DFT results

When rhombohedral Ba7Ga10 intermetallic (No. 166) is calculated with r²SCAN, the atomic volume is 29.1 Å3/atom.

When monoclinic lithium yttrium rhenium nitride (Li2YReN4) (No. 5) is calculated with HSE, the calculated Eg^dir is 3.61 eV, the calculated fundamental gap including spin–orbit effects is 3.32 eV and the calculated lowest direct bandgap including spin-orbit interaction is 3.57 eV.

We ran r²SCAN with hybrid band edges on the SrxMg1−xO (x = 0.9)/GaN interface (remark: a learned potential made the glass; this method failed a lab check: barrier for electrons) and found that its conduction-edge offset (Sr0.9Mg0.1O1 relative to GaN) is 0.931 eV.

When Pd2Pt2Cu5Au11 (P4/mmm) is calculated with r²SCAN, the theoretical density is 16.46 g/cc, the formation energy with respect to competing phases is 33 meV/atom, the crystal binding energy relative to isolated atoms is 3.88 eV/atom and the total density of states (TDOS) at EF is 0.33 per eV per atom.

When cubic barium gallium tantalum oxide (Ba2GaTaO6) (No. 225) is calculated with r²SCAN, the bulk modulus K is 172 GPa.

When orthorhombic magnesium iridium boride (Mg3Ir8B6) (No. 69) is calculated with r²SCAN, the atomic volume is 12.9 Å3/atom.

We ran r²SCAN with HSE06 band edges on a N vacancy (V_N) in monoclinic ordered Ga0.125Al0.875N (No. 8) (on the 4b lattice site at 0.15, 0.25, 0.17) and found that its 300 K emission peak width (FWHM) for capture of a VBM hole by the 0 charge state is 0.59 eV.

When monoclinic titanium vanadium molybdenum telluride (Ti2VMoTe5) (No. 11) is calculated with r²SCAN+rVV10, the atomic volume is 24.6 Å3/atom.

We ran r²SCAN on tetragonal La2Rh5Zn2Sn intermetallic (No. 127) and found that its R at λ = 450 nm is 43 %, its R at λ = 550 nm is 52 %, its R at λ = 633 nm is 51 % and its R at λ = 650 nm is 51 %.

When L12 MnNi3 (Pm-3m) is calculated with r²SCAN, the real part of the dielectric function at 633 nm is 14 and the Im(ε) at 633 nm is 25.

We ran r²SCAN+U shifted to the HSE06 gap on triclinic NiTeO2 (No. 1) and found that its long-wavelength limit of the optical refractive index n∞ is 2.29, its ε∞ is 5.26, its index of refraction at 589 nm is 2.47, its optical anisotropy Δn in the long-wavelength limit is 0.138, its refractive-index anisotropy at 589 nm is 0.223 and its absorption threshold for vertical transitions at α = 1 μm⁻¹ is 2.73 eV.

We ran r²SCAN+rVV10 on the (100) surface plane of defect chalcopyrite Ga2ZnTe4 (outermost layer 2 Te, subsurface ZnGa2) and found that its calculated surface gap is 1.07 eV.

When orthorhombic Cu2GeSe3 (No. 44) is calculated with HSE, the E_f is -0.35 eV/atom. Experiment gives it a formation enthalpy of -174.5 kJ/mol (298 K, EMF).

When hexagonal zirconium sulfide (ZrS2) (No. 186) (-3% equibiaxial strain in (0001)) is calculated with HSE06+D3 (remark: without LO-TO splitting), the highest-frequency Γ mode without LO–TO splitting is 386 1/cm. Experimentally, unstrained ZrS2 (1T trigonal, P-3m1) has a highest zone-centre phonon of 334 cm⁻¹ (300 K, micro-Raman spectroscopy).

When triclinic H2Cl2Br2 (No. 2) is calculated with r²SCAN+rVV10 shifted to the HSE06 gap, the calculated optical absorption onset relative to Eg is 0.21 eV, the absorption threshold for vertical transitions at α = 10 μm⁻¹ is 4.56 eV, the direct-transition absorption coefficient α(589 nm) is 0.00 per μm and the ideal solar cell efficiency η (thickness L = 0.5 μm, direct absorption) is 0.3 %.

We ran r²SCAN on orthorhombic CuZn3Ga intermetallic (No. 63) and found that its unscreened Drude plasma energy is 7.27 eV, its lowest principal unscreened plasma frequency is 6.05 eV, its position of the lowest plasmon resonance is 13.05 eV, its −Re(ε)/Im(ε) at a wavelength of 633 nm is 0.37, its solar absorptance of an opaque sample is 26 % and its visible light transmittance of a 10 nm film is 10 %.